Computed values

zinc diarsenide in P2$_1$/c, #14, holes | r2SCAN + spin-orbit coupling (remark: The undoped crystal's own electrons and holes change the coefficient by 10 μV/K or more up to 10¹⁸ per cm³ at 600 K and up to 10¹⁹ at 900 K, and the second set's often at heavier doping and lower temperature too. Those values hang on the gap, and on giving electrons and holes the same relaxation time. r2SCAN usually makes a gap too narrow. HSE06 gives these bands a gap of 0.91 eV) | absolute Seebeck coefficient S(T = 600 K) at doping level N = 1e+18 cm⁻³ 504 uV/K | absolute Seebeck coefficient S(T = 600 K) at doping level N = 1e+19 cm⁻³ 354 uV/K | absolute Seebeck coefficient S(T = 600 K) at doping level N = 1e+20 cm⁻³ 169 uV/K | absolute Seebeck coefficient S(T = 600 K) at doping level N = 1e+21 cm⁻³ 49 uV/K
Ge$_2$Bi$_2$O$_5$ in P$\bar{3}$m1, #164 | r2SCAN+rVV10 | density 7.878 g/cm^3 | mean distance to the closest neighbouring atom 2.325 angstrom | a-axis length 3.524 angstrom | c 12.60 angstrom | avg. 1NN shell distance (O site) 2.412 angstrom
TaMo$_2$O$_8$ in Cm, #8 | r2SCAN+U and HSE06 | stiffness coefficient c$_{11}$ 145 GPa | stiffness coefficient c$_{12}$ 42.4 GPa | stiffness coefficient c$_{13}$ 30.5 GPa | stiffness coefficient c$_{22}$ 115 GPa | stiffness coefficient c$_{23}$ 9.8 GPa | stiffness coefficient c$_{33}$ 28.0 GPa
CaZr$_2$F$_{10}$ in C2/c, #15 | r2SCAN (remark: has imaginary modes) | min. phonon freq. (imag. as negative) -22 cm-1 | highest phonon frequency ω$_{max}$ 643 cm-1 | highest zone-center longitudinal optical phonon frequency 643 cm-1
Sr$_3$TeS$_2$(30$\bar{1}$) in C2/m, #12 | r2SCAN+rVV10 | surface IP 4.2 eV
TiAu2 in I4/mmm, -1.2% biaxial strain in the (100) plane | HSE06 | mean atomic volume 17 Å³ per atom; vs measured: unstrained TiAu2 (I4/mmm): volume = 16.74 Å³/atom (diffraction)
HgP$_2$ in P6$_3$/mmc, #194 | QSGW | computed band-gap energy 0.8 eV
GaAs(111)B/GaP(111)A stack, fit 4 | r2SCAN+rVV10 | work of separation (WoS) 2.77 J/m² | minimum distance across the interface 2.33 angstrom
TiAu$_2$Ga in Fm$\bar{3}$m, #225 | LDA | frequency of the lowest Γ-point optical mode (negative values denote imaginary frequencies) 91.18 cm-1
PbAs2O6 in P-31m, Mo on As's site | r2SCAN with HSE06 band edges | emission linewidth at room temperature for electron capture by the +1 charge state 0.57 eV
Li2EuGeS4 in I-42m | PBEsol (remark: in its own antiferromagnetic order) | magnetic moment per atom 0.0 μB/atom
Y3HfZn4 in P4/mmm | r2SCAN | shear modulus G 41.2 GPa | Young's modulus E 105 GPa | Poisson ratio 0.27 | density 6.90 g/cm^3 | bulk modulus 76.3 GPa | universal elastic anisotropy index 0.93
InSbS$_2$ in R3m, #160, -0.75% (0001) biaxial strain | HSE06 | m$_e$* 0.29 m0
spinel cadmium chromium sulfide in Fd$\bar{3}$m, #227, at T = 600 K | r2SCAN | median mean free path of heat-carrying phonons 54 nm | median v$_g$ (heat carriers) 2.7 km s⁻¹ | median relaxation time of heat-carrying phonons 18 ps
Mg$_2$Ni$_2$Si$_3$ in C2/m, #12 | r2SCAN | enthalpy of formation -0.3 eV atom⁻¹
HfNi$_5$ in P6/mmm, #191 | r2SCAN | interband ε$_2$ at 3 eV 13 | interband ε$_2$ at 5 eV 7.3
Ba$_4$Ga$_2$O$_7$ in P2$_1$/c, #14, barium vacancy, lattice site 4e (0.25, 0.55, 0.79), growth environment where the defect forms most readily | r2SCAN with HSE06 band edges | formation energy E$_f$ of the defect with charge +2 for a Fermi level at the top of the valence band 2.40 eV | formation energy E$_f$ of the defect with charge +1 for a Fermi level at the top of the valence band 2.58 eV | formation energy E$_f$ of the defect with charge -1 for a Fermi level at the top of the valence band 4.01 eV | formation energy E$_f$ of the defect with charge -2 for a Fermi level at the top of the valence band 5.40 eV
KLi$_3$Ti$_2$F$_{12}$ in P312, #149 | HSE06 | computed band-gap energy 6.3 eV
NaTl$_2$Rh$_3$O$_8$ in R3m, #160 | r2SCAN | electric field gradient V$_{zz}$ at Na -0.29 ×10²¹ V/m² | (V$_{xx}$ − V$_{yy}$)/V$_{zz}$ at the Na site 0.00 | size of the Na NMR quadrupolar coupling C$_Q$ 0.736 MHz | highest-frequency Na NQR line 0.368 MHz | electric field gradient V$_{zz}$ at Rh 5.58 ×10²¹ V/m² | (V$_{xx}$ − V$_{yy}$)/V$_{zz}$ at the Rh site 0.61
UH12C8O6 in P-1, triclinic | r2SCAN+rVV10 shifted to the HSE06 gap | direct absorption onset at α = 1 μm⁻¹ 4.58 eV | computed optical absorption onset relative to E$_g$ 0.12 eV | direct absorption onset at α = 10 μm⁻¹ 4.89 eV | linear absorption coefficient (direct transitions, 589 nm) 0.00 per μm | ideal solar conversion efficiency of a 0.5 micron thick PV cell without phonon-assisted absorption 0.0 %
zinc-blende ZnSe in F$\bar{4}$3m, #216, -2% (110) biaxial strain | PBEsol | mean atomic volume 22 Å³ per atom; vs measured: unstrained ZnSe (F-43m): volume = 22.76 Å³/atom (diffraction)
La$_2$NiIr$_4$Ga$_3$ in P$\bar{4}$m2, #115 | r2SCAN | enthalpy of formation -0.7 eV atom⁻¹
Co(0001) in contact with AlF$_3$(01$\bar{1}$2) | r2SCAN+rVV10 (remark: this method failed a lab check: a work of adhesion's change between two substrates) | work of separation (WoS) 0.45 J/m² | W$_{adh}$ (upper limit 2 × metal surface energy) 0.45 J/m² | equilibrium wetting angle θ$_{eq}$ 145 °
Ta$_4$ZnTlC$_2$ in P$\bar{6}$m2, #187 | r2SCAN | enthalpy of formation -0.4 eV atom⁻¹
Ba3(PO4)2 in R-3m, interstitial O | DD-RSH-CAM | transition level ε(-/2-) measured from the VBM 5.69 eV | transition level ε(-/2-) measured down from the CBM 3.36 eV
CeHBrCl in P6$_3$mc, #186 | r2SCAN+rVV10 | largest sphere-integrated spin magnetic moment 0.93 Bohr magnetons | average spin splitting in the highest 1 eV of occupied states 0.000 eV | mean spin-splitting energy over the first 1 eV of the unoccupied bands 0.00 eV
Ba$_3$Al$_2$ZrO$_8$ in P$\bar{3}$m1, #164 | r2SCAN shifted to the HSE06 gap | n$_{⊥c}$ (λ = 589 nm) 1.89 | c-axis refractive index at 589 nm 1.93
a-Ge$_{0.35}$Te$_{0.65}$ | a learned potential | density 5.313 g/cm^3 | number density n 29.53 atoms/nm³ | mean coordination number 2.821
La$_4$PtSn$_3$ in Pmm2, #25 | r2SCAN (remark: metallic, and in good metals electrons carry most of the heat) | bulk-to-shear modulus ratio 2.47 | longitudinal sound velocity 3.55 km s⁻¹ | transverse wave speed c$_T$ 1.82 km s⁻¹ | average sound speed v$_{avg}$ 2.04 km s⁻¹ | Debye temperature θ$_D$ 194 K | κ$_{min}$ 0.41 W m⁻¹ K⁻¹
ScZrIn in I4mm, #107 | HSE12 | computed band-gap energy 0.0 eV
YCuSnTe3 in Cmcm | r2SCAN + spin-orbit coupling | spin-orbit-induced spin splitting in the valence band 0.00 meV | linear spin-splitting coefficient for holes 0.00 eV Å | spin splitting Δ$_{CB}$ 0.00 meV | spin-splitting coefficient α for conduction electrons 0.00 eV Å
CdCrF6 in R-3 | r2SCAN + spin-orbit coupling | Cr orbital moment for magnetization along the c axis -0.024 Bohr magnetons | orbital moment of Cr for a-axis magnetisation -0.046 Bohr magnetons